Computed values

| crystal | symmetry | case | method | result | expt. |
|---|---|---|---|---|---|
| Sr2MgZn2 | C2/c | - | r2SCAN | interband ε2 (3 eV) 3.3; interband ε2 (5 eV) 2.8 | - |
| Bi2Ta3S6 | P63/mcm | - | r2SCAN | band centre from the Fermi level (filled shells, S 3p) -3.89 eV | - |
| LaRh4In6 | I-42m | - | r2SCAN | mean Bader basin volume (La) 23.3 Å³; mean Bader basin volume (Rh) 21.0 Å³; mean Bader basin volume (In) 21.9 Å³ | - |
| Tl2SeBr6 | I4/m | - | r²SCAN+rVV10 | volume 30.3 Å³/atom | - |
| ordered Hf0.5Ti0.5CrN | Pm | - | MACE-MPA-0 (machine-learned potential) | volume 11.6 Å³/atom | - |
| beta-AgAlO2 | - | - | HSE06 | electronic permittivity 3.52; lowest optical vibration at Γ 50 cm⁻¹; highest vibration at Γ, with the longitudinal shift 907 cm⁻¹ | - |
| ZrS3 | P21/m | - | rev-vdW-DF2 | volume 20.7 Å³/atom | - |
| PdF4 | Fdd2 | (010) surface | r²SCAN+rVV10 | surface ionization energy 10.21 eV | - |
| Y8Bi3SbTe4 | R-3m | - | r²SCAN+rVV10 | colour CIELAB (L*) 63; colour CIELAB (a*) -2; colour CIELAB (b*) -4; colour CIELAB (C*) 4 | - |
| half-Heusler LiZnN | - | single point on the r2SCAN geometry | r²SCANh | calculated band gap 1.75 eV | band gap = 1.91 eV (at an unstated temperature) |
| 2H beta-GaSe | - | As_Se, defect formation energy minimized over growth conditions | r²SCAN+rVV10 with HSE06 band edges | formation energy with Fermi level at valence band top (charge 0) 1.32 eV; formation energy with Fermi level at valence band top (charge -1) 1.39 eV | - |
| α-Bi2SeO5 | Aem2 | (100) in-plane biaxial strain of +1.6% | r²SCAN+D3(BJ) | energy relative to the unstrained cell 2.606 meV/atom; mean in-plane stress, positive in tension 1.591 GPa | - |
| Co3Si | Pm-3m | (111) in-plane biaxial strain of -0.75% | r2SCAN | magnetic moment 1.10 μB/atom | - |
| Li2AgCrCl6 | R3 | - | r²SCAN+U | mean Bader charge (Li) 0.92 e; mean Bader charge (Ag) 0.65 e; mean Bader charge (Cr) 1.66 e; mean Bader charge (Cl) -0.69 e | - |
| Ni2HfGeO6 | R3 | - | r²SCAN+U | calculated band gap 3.83 eV | - |
| Ti2Nb6Ru | C2/m | - | r2SCAN | quadrupole coupling size (Ru) 65.9 MHz; highest NQR line (Ru) 18.2 MHz | - |